Compound; Space group; Functional; Volume per atom [A^3/atom]; measured
Y2Ag4Al3; Fmmm; r2SCAN meta-GGA; 19.1; -
tetragonal Zr6ZnGa; P4/mmm; r2SCAN meta-GGA; 20.5; -
tetragonal SrPtN; P4/mmm; r2SCAN meta-GGA; 19.0; -
orthorhombic Y3ZnSn2; Pnma; r2SCAN meta-GGA; 26.4; -
Mo2Sb3P2; Pmm2; r²SCAN+rVV10; 21.1; -
orthorhombic cadmium orthovanadate; Cmce; HSE06 hybrid DFT; 13.4; -
orthorhombic Ga2Se2S; Imm2; r²SCAN+rVV10; 23.7; -
tetragonal Sr4BiNTe; I4mm; r²SCAN+rVV10; 31.4; -
triclinic hafnium pyrophosphate; P-1; r2SCAN meta-GGA; 14.6; -
FrAu3S2; P-3m1; SCAN+rVV10; 28.7; -
gamma-titanium aluminide; -; HSE03; 16.1; -
rock-salt YSe; Fm-3m; DFT-LDA; 22.3; volume = 23.19 Å³/atom (diffraction)
tetragonal V2Co9Ga; P4/mmm; r2SCAN meta-GGA; 11.0; -
Na4MgSi2Se6; C2; r2SCAN meta-GGA; 23.6; -
K2LiAlH6; Fm-3m; SevenNet-0+D3(BJ) (machine-learned potential); 11.4; -
triclinic SrSbH; P1; PET-OMat-S (machine-learned potential); 25.9; -